Calculated properties

[vdW-DF2] auricupride (AuCu3), under 12 GPa pressure: volume = 13.7 Å³ per atom [experiment: AuCu3 (Pm-3m) at ambient pressure: volume = 13.08 Å³/atom (diffraction)]